antifluorite magnesium germanide [Fm-3m, No. 225] by r²SCAN + SOC (remark: The undoped crystal's own electrons and holes change the coefficient by 10 μV/K or more up to 10¹⁹ per cm³ at 600 K and up to 10²⁰ at 900 K, and the second set's often at heavier doping and lower temperature too. Those values, of which some even have their sign reversed, hang on the gap, and on giving electrons and holes the same relaxation time. r2SCAN usually makes a gap too narrow. HSE06 gives these bands a gap of 0.44 eV) -> undoped carriers of each sign (300 K) 1.1e+16 per cm³, undoped carriers of each sign (600 K) 1.3e+18 per cm³, undoped carriers of each sign (900 K) 9.1e+18 per cm³
Sn3As [Pmm2] by r²SCAN+rVV10 -> reflectance (450 nm) 74 %, reflectance (550 nm) 74 %, reflectance (633 nm) 75 %, reflectance (650 nm) 76 %
MgHgS2 [P3m1] by HSE06 + SOC -> undoped conductivity over relaxation time (a, 900 K) 0.00018 ×10¹⁸ per Ω m s, undoped conductivity over relaxation time (c, 900 K) 0.00012 ×10¹⁸ per Ω m s
FeNi2Rh [P4/mmm] by DFT (r2SCAN) (remark: metallic, and in good metals electrons carry most of the heat) -> bulk over shear modulus 2.11, longitudinal sound speed 6.07 km/s, transverse sound speed 3.27 km/s, mean sound speed 3.65 km/s, Debye temperature 476 K, minimum lattice thermal conductivity 1.3 W/(m K)
NiGaSe2 [P-4m2, No. 115], external pressure of 6 GPa by DFT-PBEsol -> volume 19.2 Å³ per atom
AuAg [I41/amd, No. 141] by MACE-MPA-0 (machine-learned potential) -> volume 18.0 Å³ per atom
Mn2NiRh5B2 [P4/mbm, No. 127] by DFT (r2SCAN) -> mean Bader basin volume (Mn) 10.7 Å³, mean Bader basin volume (Ni) 10.8 Å³, mean Bader basin volume (Rh) 15.4 Å³, mean Bader basin volume (B) 6.6 Å³
KNa2Au3P2 [R-3m] by DFT (r2SCAN) -> electron effective mass 0.24 electron masses
CrPdAu6 [P4/mmm, No. 123] by DFT (r2SCAN) -> field gradient Vzz (Cr) 0.01 ×10²¹ V/m², field gradient Vzz (Pd) 0.83 ×10²¹ V/m², field gradient's asymmetry (Pd) 0.00, quadrupole coupling size (Pd) 13.3 MHz, highest NQR line (Pd) 4.00 MHz
PbV2O6 [C2/m] by GW (G0W0@r²SCAN) -> calculated band gap 3.74 eV; vs measured: PbV2O6 (Pnma): band gap 2.6 eV
Sr3NiSn3 [C2/m, No. 12] by DFT (r2SCAN) -> calculated band gap with spin-orbit coupling 0.00 eV
ordered Ga0.625Al0.375As0.125Sb0.875 [Pmm2, No. 25] by DFT-PBEsol (remark: doubtful: the gap is so narrow that the bands may be inverted) -> electron effective mass 0.12 electron masses
ScCo6Ge4 [P-6m2] by DFT (r2SCAN) -> states at the Fermi level 0.58 per eV per atom
ZrRh5Ga4 [P4/mmm, No. 123] by DFT (r2SCAN) -> bulk modulus 204 GPa
K2ScPaTe4 [P2/m] by r²SCAN+rVV10 -> mean Bader basin volume (K) 22.1 Å³, mean Bader basin volume (Sc) 12.6 Å³, mean Bader basin volume (Pa) 24.2 Å³, mean Bader basin volume (Te) 47.3 Å³
Fr3(HSeO4)(SeO4) [Cm, No. 8] by DFT (r2SCAN) -> energy above hull 0.0 meV/atom, density 5.49 g/cm³, formation energy with spin-orbit coupling -1.348 eV/atom
Co2MnO6 [P-1, No. 2] by r²SCAN + SOC -> orbital moments (spins along [021], Co) 0.010 μB, orbital moments (spins along [021], Mn) -0.016 μB, orbital moments (spins along [1 0 −0.09], Co) 0.055 μB, orbital moments (spins along [1 0 −0.09], Mn) -0.014 μB
Rb3H6TeO6Cl3 [R-3c, No. 167] by DFT (r2SCAN) -> electrons per atom (filled shells, Rb 4p) 6.0, band centre from the valence band top (filled shells, Rb 4p) -8.09 eV, electrons per atom (filled shells, H 1s) 0.3, band centre from the valence band top (filled shells, H 1s) -5.63 eV, electrons per atom (filled shells, Te 5s) 0.8, band centre from the valence band top (filled shells, Te 5s) -10.32 eV
beta-zinc tetraborate by hybrid DFT (HSE06) -> calculated band gap 7.74 eV
NbCo2Pb [Fm-3m, No. 225], in the unit cell of NbCo2Sn by DFT (LDA) -> density of states within about 0.2 eV of the Fermi level 1.254 states/eV per atom, mean Fermi velocity 1.665 10⁵ m/s, spin polarisation near the Fermi level -49.59 %, largest spin moment on one atom 0.549 μB
YCu2Br6 [C2/c, No. 15] by r²SCAN+U+rVV10 -> formation energy -1.16 eV per atom
InGaAs2(100) [zincblende (110)]/Sc2S3(001) interface by r²SCAN+rVV10 -> work of separation 0.45 J/m², shortest distance across 2.76 Å, interface dipole 0.21 eV
Ca2BiI [R-3m, No. 166] by DFT (r2SCAN) -> calculated smallest direct gap 1.674 eV
Sn3S4Se2 [R3, No. 146], 2D form, 3-layer-thick film by HISS (remark: doubtful) -> surface ionization energy 6.80 eV